Simulation summary

| compound | symmetry | system | functional | remark | result | experiment |
|---|---|---|---|---|---|---|
| Ti6Ga2As | P-62m, hexagonal | - | r²SCAN | - | CIELAB lightness 73; redness (a*) 6; CIELAB b* -2; C*ab 6 | - |
| Sr2PdCuAs2 | P-6m2, hexagonal | - | r²SCAN | - | 11 component of the elastic stiffness tensor in Voigt notation 144 GPa; 12 component of the elastic stiffness tensor in Voigt notation 65.2 GPa; 13 component of the elastic stiffness tensor in Voigt notation 29.5 GPa; 33 component of the elastic stiffness tensor in Voigt notation 95.9 GPa; 44 component of the elastic stiffness tensor in Voigt notation 32.8 GPa | - |
| lead titanate | R-3, rhombohedral | - | r²SCAN | - | Pb 6s orbital occupancy per atom 1.7; band center ε_6s − E_VBM of occupied Pb states -6.07 eV; Pb 6p orbital occupancy per atom 1.0; band center ε_6p − E_VBM of occupied Pb states -3.04 eV; Ti 3d orbital occupancy per atom 1.9; band center ε_3d − E_VBM of occupied Ti states -3.70 eV | - |
| Zr2ZnGa3 | R-3m, rhombohedral | neutral interstitial O (O_i), supercell size: 24 atoms | r²SCAN | - | largest atomic shift in the host crystal 0.358 angstrom | - |
| Sr2AlS8O28 | P21/c, monoclinic | - | r²SCAN | - | spontaneous magnetization 0.021 T; spin polarization of the density of states at the Fermi level -72 % | - |
| niobium digermanide | Fddd, orthorhombic | - | r²SCAN | - | Nb 4d partial density of states at the Fermi level per eV per Nb atom 0.71; Ge 4s partial density of states at the Fermi level per eV per Ge atom 0.024; Ge 4p partial density of states at the Fermi level per eV per Ge atom 0.11 | - |
| potassium lead chloride | P21/c, monoclinic | - | SCAN | it relaxed far from the starting structure | average volume per atom 27.4 Å³/atom | volume 27.44 Å³/atom (diffraction) |
| Cu2HgGeSe2S2 | C2, monoclinic | at a temperature of 300 K | r²SCAN | - | cutoff frequency for 50% of the phonon heat transport 23 cm⁻¹; cutoff frequency for 90% of the phonon heat transport 78 cm⁻¹ | - |
| CuP2O6 | C2/c | - | r²SCAN+U+rVV10 | - | modulus of rigidity 45 GPa; Young's modulus E 120 GPa | - |
| monolayer SnS2 on Bi(01-12) | - | - | r²SCAN+rVV10 | - | unrelaxed separation energy per unit area 0.338 J/m²; WF of the contact 4.293 eV | - |
| La3MnGaSe7 | P63, hexagonal | - | r²SCAN+rVV10 | - | isochoric specific heat capacity (298 K) 0.263 J/(g K) | - |
| Mg4Se3S | Pmn21, orthorhombic | - | r²SCAN+rVV10 shifted to the HSE06 gap | - | direct optical absorption onset E_onset at 1 μm⁻¹ 3.93 eV; computed onset energy in excess of the band gap Eg 0.06 eV; direct optical absorption onset E_onset at 10 μm⁻¹ 5.03 eV; absorption coefficient at 589 nm from direct transitions 0.00 per μm; η_max of an ideal 0.5 μm thick solar cell (direct transitions only) 0.1 % | - |
| Sr3Pd2O5 | Immm | - | r²SCAN | - | absorptive part of the interband relative permittivity at 0.5 eV 0.14; absorptive part of the interband relative permittivity at 0.75 eV 0.22; absorptive part of the interband relative permittivity at 1 eV 0.14; absorptive part of the interband relative permittivity at 1.25 eV 0.12; absorptive part of the interband relative permittivity at 1.5 eV 0.46; absorptive part of the interband relative permittivity at 2 eV 2.6 | - |
| gamma-boron | - | mobile electrons | HSE06 + SOC | - | thermoelectric power at 600 K and a carrier density of 1e+18 cm⁻³ -655 μV K⁻¹; thermoelectric power at 600 K and a carrier density of 1e+19 cm⁻³ -457 μV K⁻¹; thermoelectric power at 600 K and a carrier density of 1e+20 cm⁻³ -263 μV K⁻¹; thermoelectric power at 600 K and a carrier density of 1e+21 cm⁻³ -94 μV K⁻¹ | - |
| Zr5S8 | C2/m | - | r²SCAN | - | average QTAIM atomic volume of Zr 13.1 Å^3; average QTAIM atomic volume of S 27.0 Å^3 | - |
| Pnma YAlO3(001) on P2/c ScTaO4(110), fit 2 | - | - | r²SCAN+rVV10 with HSE06 band edges | - | VBM of YAlO3 relative to ScTaO4 0.626 eV; CBM of YAlO3 relative to ScTaO4 2.19 eV | - |